First-principles data

non-crystalline Fe<sub>0.62</sub>B<sub>0.29</sub>C<sub>0.09</sub> by r2SCAN (remark: a learned potential made the glass) => density ρ 6.98 g/cc
LaZrSe<sub>3</sub> (space group C2/m, no. 12) by r²SCAN+rVV10 => partial DOS of La 5d states at E<sub>F</sub> per eV and La atom 0.37, partial DOS of La 4f states at E<sub>F</sub> per eV and La atom 0.066, partial DOS of Zr 4d states at E<sub>F</sub> per eV and Zr atom 1.01, partial DOS of Se 4p states at E<sub>F</sub> per eV and Se atom 0.066
RbAuCl4 (space group P21/c) by PBEsol => E<sub>form</sub> -0.99 eV/atom [measured: RbAuCl4 (C2/c): formation enthalpy = -614 kJ/mol (isoperibol solution calorimetry)]
Ca<sub>2</sub>Ir<sub>4</sub>Ga<sub>3</sub>Al (space group P-4m2, no. 115) by r2SCAN => shortest Ir–Ga bond length 2.48 Å, shortest Ir–Al bond length 2.49 Å, shortest Ca–Ga bond length 3.18 Å
C2/m Nb6C5(021) on Pnnm FeP2(010) by r²SCAN+rVV10 => shortest film–substrate distance 1.77 Å, interfacial dipole -1.73 eV
alpha-arsenic(III) telluride, point defect Ni<sub>As</sub>, atomic position 4i: 0.29, 0, 0.86 by HSE06 => ZPL position for electron capture by a center of charge 0 0.56 eV
Sc<sub>6</sub>Ir<sub>5</sub>Al (space group Immm, no. 71) by r2SCAN => ω<sub>p</sub> 1.83 eV, Fermi velocity v<sub>F</sub> (rms) 4.18 ×10⁵ m/s, resistivity–mean free path product (ρλ) 71.2 ×10⁻¹⁶ Ω m², lowest plasma frequency ω<sub>p</sub> 1.21 eV, Drude plasma energy (maximum over directions) 2.58 eV, ρ<sub>0λ</sub> along the best axis 45.0 ×10⁻¹⁶ Ω m²
germanium(II) fluoride (space group P2<sub>1</sub>2<sub>1</sub>2<sub>1</sub>, no. 19), (101) surface plane, terminated by Ge over F, from the bulk band edges by r²SCAN+rVV10 => conduction band minimum below the vacuum level 2.39 eV
2H-molybdenum(IV) selenide, point defect Br<sub>Se</sub> by r²SCAN+rVV10 with HSE06 band edges (remark: The perfect crystal gains by a distortion that a defect or a carrier set off in another calculation, so it is probably unstable at 0 K, and these numbers are for the undistorted form) => luminescence band width at 300 K for capture of a hole by the defect with charge 0 0.19 eV
Sr<sub>3</sub>Ti<sub>2</sub>VO<sub>9</sub> (space group C2/m, no. 12), (110) surface plane, terminated by a half-occupied layer of O over SrTiO, from the bulk band edges by r²SCAN+U => conduction band minimum below the vacuum level 4.71 eV
ZrCo<sub>2</sub>SiC (space group Cmcm, no. 63) by r2SCAN => C 2p orbital occupancy per atom 3.3, centroid of the occupied C 2p PDOS (E<sub>F</sub> = 0) -4.59 eV
ZnInGaSeS3 (space group P1) by r2SCAN => B/G 1.80, P-wave velocity V<sub>P</sub> 4.19 km/s, S-wave velocity V<sub>S</sub> 2.37 km/s, average elastic wave velocity v<sub>m</sub> 2.63 km/s, Debye characteristic temperature 273 K, minimum phonon thermal conductivity 0.60 W/(m K)
NiPd<sub>2</sub>B (space group Pmma, no. 51) by r2SCAN => real permittivity ε′ at 633 nm -6.8, imaginary part of the dielectric constant at a wavelength of 633 nm 21
YSi2 (space group P6/mmm) by SCAN => E<sub>form</sub> -0.53 eV/atom
platinum diarsenide (space group Pa-3, no. 205) by optB88-vdW => volume per atom 18.6 Å³ per atom [measured: volume = 17.70 Å³/atom (diffraction)]
LuBi<sub>2</sub>O<sub>4</sub>Br (space group P4/mmm, no. 123) by r2SCAN => r.m.s. amplitude of thermal vibration of Lu along the c-axis at T = 298 K 0.088 Å, rms vibrational amplitude of lutetium in a direction perpendicular to c at 298 K 0.071 Å, r.m.s. amplitude of thermal vibration of Bi along the c-axis at T = 298 K 0.077 Å, rms vibrational amplitude of bismuth in a direction perpendicular to c at 298 K 0.073 Å, r.m.s. amplitude of thermal vibration of O along the c-axis at T = 298 K 0.095 Å, rms vibrational amplitude of oxygen in a direction perpendicular to c at 298 K 0.080 Å
YAsS (space group Pnma, no. 62) by r²SCAN with spin–orbit coupling (remark: The undoped crystal's own electrons and holes change the coefficient by 10 μV/K or more up to 10¹⁹ per cm³ at 300 K, up to 10¹⁹ at 600 K and up to 10²⁰ at 900 K, and the second set's often at heavier doping and lower temperature too. Those values, of which some even have their sign reversed, hang on the gap, and on giving electrons and holes the same relaxation time. r2SCAN usually makes a gap too narrow) => undoped c-axis Seebeck coefficient at 300 K 9 uV/K, undoped c-axis Seebeck coefficient at 600 K -41 uV/K, undoped c-axis Seebeck coefficient at 900 K -61 uV/K
CuFeRu<sub>2</sub>O<sub>6</sub> (space group C2/m, no. 12) by r²SCAN+U => maximum local moment m<sub>max</sub> 3.75 μB, volume magnetization μ<sub>0M</sub> 0.00 T, lowest energy among non-FM spin configurations, referenced to FM -11 meV per magnetic atom
La<sub>2</sub>NiP<sub>2</sub> (space group I4/mmm, no. 139) by LDA => min. optical phonon freq. at Γ (imag. as negative) 59.08 cm^-1
Ti<sub>2</sub>FeCoSb<sub>2</sub> (space group I-42d, no. 122), point defect V<sub>Fe</sub><sup>0</sup>, periodic cell with 24 atoms by PBEsol+DMFT => largest lasting magnetic moment of any d shell in the paramagnetic regime 0.932 μB, maximum instantaneous local moment of a d shell 1.871 μB
Cs2Al2As2O7 (space group Imm2), (010) surface, ending in AlO over As, from the bulk band edges by r2SCAN => surface ionization potential 6.35 eV
NiPtIn4 (space group P4/mmm) by r2SCAN => hyperbolic spectral bandwidth Δ(ħω) 0.00 eV, avg. Im ε<sub>inter</sub> for λ from 800 to 2500 nm 21
6H-zinc(II) sulfide (space group P6<sub>3</sub>mc, no. 186) by r2SCAN => maximum longitudinal piezoelectric stress coefficient 0.16 C/m², longitudinal piezoelectric d constant maximised over direction 1.6 pC/N, largest piezoelectric shear constant d 2.8 pC/N, absolute value of the hydrostatic piezoelectric charge coefficient 0.2 pC/N, effective g<sub>33</sub> along the optimum direction 21.3 mV m/N, maximum thickness-mode electromechanical coupling coefficient k_t² 0.2 %
Ba4HgIn (space group P4/mmm) by r2SCAN => interband imaginary permittivity ε″ at 3 eV 4.9, interband imaginary permittivity ε″ at 5 eV 2.8
La<sub>2</sub>Pt<sub>4</sub>GaSn<sub>3</sub> (space group P-4m2, no. 115) by r2SCAN => E<sub>form</sub> -0.99 eV/atom
Ti<sub>6</sub>AlSb (space group Amm2, no. 38) by r2SCAN => ω<sub>p</sub> 1.45 eV, Fermi velocity v<sub>F</sub> (rms) 1.72 ×10⁵ m/s, resistivity–mean free path product (ρλ) 43.6 ×10⁻¹⁶ Ω m², lowest plasma frequency ω<sub>p</sub> 1.14 eV, Drude plasma energy (maximum over directions) 1.61 eV, ρ<sub>0λ</sub> along the best axis 37.4 ×10⁻¹⁶ Ω m²
VFePt2 (space group P4/mmm) by rev-vdW-DF2+SOC (remark: doubtful) => magnetic moment 0.23 Bohr magnetons per atom
CuAlI<sub>2</sub>Cl<sub>2</sub> (space group C2, no. 5) by HSE06 => calculated bandgap 4.14 eV
Na<sub>3</sub>MgHP<sub>2</sub>O<sub>8</sub> (space group P-1, no. 2) by r2SCAN => elastic modulus c<sub>44</sub> 39.4 GPa, elastic modulus c<sub>55</sub> 47.8 GPa, elastic modulus c<sub>66</sub> 50.4 GPa, elastic modulus c<sub>14</sub> 4.0 GPa, elastic modulus c<sub>15</sub> 7.4 GPa, elastic modulus c<sub>16</sub> 5.5 GPa
TiCr<sub>5</sub> (space group C2/m, no. 12) by r2SCAN => electronic density of states near the Fermi level (within about 0.2 eV) 0.616 states/eV per atom
Zn<sub>2</sub>CoCl<sub>6</sub> (space group C2/c, no. 15) by HSE06 => calculated E<sub>g</sub>^dir 4.73 eV
TaMoIr<sub>6</sub> (space group P-6m2, no. 187) by MACE-MPA-0 (machine-learned potential) => K<sub>0</sub> 372 GPa